Simulation summary

At the r2SCAN with HSE06 band edges level, a substitutional Pr impurity at the Na site (Pr_Na) in Na2O5Te2 (No. 15) (Wyckoff position 8f (0.17, 0.01, 0.71)) (remark: further charges may be stable) shows an emission width at 300 K (hole capture at charge 0) of 0.62 eV. At the r2SCAN level, the (001) surface of Cu2MgO3 (Pmmn) (ending in Mg over O and 2 Cu) shows a surface energy of 0.82 J/m2. According to r2SCAN, InNi9Y2 (No. 65) has a mean Bader charge (Y) of 1.72 e, a mean Bader charge (Ni) of -0.40 e and a mean Bader charge (In) of 0.12 e. At the r2SCAN level, HfMnPt6 (P4/mmm) shows a unscreened plasma energy of free electrons of 4.68 eV, a least unscreened plasma energy over polarisations of 4.23 eV, a sunlight absorbed by an opaque piece of 42 %, a daylight through a 10 nm film of 13 %, a width of hyperbolic range of 0.00 eV and a mean interband ε2 from 800 to 2500 nm of 27. At the r2SCAN level, CaNbO6Sr2 (No. 14) shows a volume of 14.3 Å³/atom. According to r2SCAN with HSE06 band edges, a substitutional Mo impurity at the Ta site (Mo_Ta) in hexagonal perovskite Ba5O15Ta4 (Wyckoff position 2c at (0, 0, 0.31), growth conditions giving the defect its lowest formation energy) has a formation energy with Fermi level in mid gap of -1.14 eV. According to r2SCAN, a (100)-oriented monoclinic CaGa2O4 surface (top layer O, then Ca, from the bulk band edges) has a surface ionization energy of 6.97 eV. At the rev-vdW-DF2 level, Se2Te (No. 166) shows a lowest optical phonon at the zone centre (negative if imaginary) of 89.60 cm⁻¹. At the MACE-MPA-0 (machine-learned potential) level, a substitutional Sb impurity at the Zn site (Sb_Zn) (next to 1 Se and 3 Te) in MgSe2Te2Zn3 (No. 156) (1 out of 12) shows a substitution energy of 2.32 eV. At the HSE06 level, As4Au2Sr3 (No. 12) shows a calculated band gap of 0.00 eV. According to r2SCAN+rVV10, RbCaInTe3 (Cmcm) has a mean Bader charge (Rb) of 0.81 e, a mean Bader charge (Ca) of 1.47 e, a mean Bader charge (In) of 0.74 e and a mean Bader charge (Te) of -1.01 e. At the LDA level, MoS8TiV2 (No. 25) shows a density of states within about 0.4 eV of the Fermi level of 0.553 states/eV per atom, a spin polarisation near the Fermi level of 10.38 % and a largest spin moment on one atom of 0.790 μB. According to r2SCAN, Te2Ti6V (No. 189) has a states at Fermi level with spin-orbit coupling of 0.60 per eV per atom. According to HSE06, At2KNaO6 (No. 146) has a highest zone-centre vibration of the computed cell of 754.2 cm⁻¹ and an energy of mixing from KO3At and NaO3At in the R3c structure of 10.67 meV/atom. According to r2SCAN with HSE06 band edges, W vacancy in ScWN3 (R3c) (remark: further charges may be stable) has a transition level above valence band (+2/-6) of 1.82 eV and a transition level below conduction band (+2/-6) of 0.62 eV. According to r2SCAN+rVV10, AgAsGa2Se2 (No. 119) has a mean on site force constant (Ag) of 53 N/m, a mean on site force constant (Ga) of 151 N/m, a mean on site force constant (As) of 193 N/m and a mean on site force constant (Se) of 128 N/m. According to r2SCAN, La5Y3O12 (I212121) (at 600 K) has a lattice thermal conductivity of 3.0 W/(m K), an isotopically pure lattice thermal conductivity of 3.0 W/(m K), a lattice thermal conductivity in 100 nm grains of 2.2 W/(m K), a lattice thermal diffusivity of 1.3 mm²/s, an isochoric heat capacity of 2.32 MJ/(m³ K) and a heat capacity weighted anharmonic linewidth percent of frequency of 4.8. At the r2SCAN + spin-orbit coupling level, Rb4S8ScY3 (No. 166) shows a r2SCAN gap with the coupling of 2.42 eV. According to r2SCAN, Bi2Pt9Tm (No. 164) has a formation energy of -0.38 eV/atom. According to r2SCAN, TiAuAl (F-43m) has an electron effective mass of 0.85 m_e. According to HSE06, RbTlO2 (I-42d) has a calculated least direct gap of 1.69 eV and a calculated band gap with spin-orbit coupling of 1.69 eV. According to DD-RSH-CAM, B1 OSr has a calculated band gap of 6.43 eV. When OSr (Fm-3m) is measured, the band gap is 6.0 eV. At the r2SCAN+rVV10 level, As2CuK4Rb (No. 194) shows a mean Bader basin volume (Rb) of 30.2 Å³, a mean Bader basin volume (K) of 25.6 Å³, a mean Bader basin volume (Cu) of 26.2 Å³ and a mean Bader basin volume (As) of 52.9 Å³. According to HSE06, α-SSn (under biaxial strain of -1.2% in the (010) plane) has a calculated smallest direct gap of 1.604 eV. As measured, unstrained SSn (orthorhombic alpha, Pnma) has a smallest direct gap of 1.5 eV.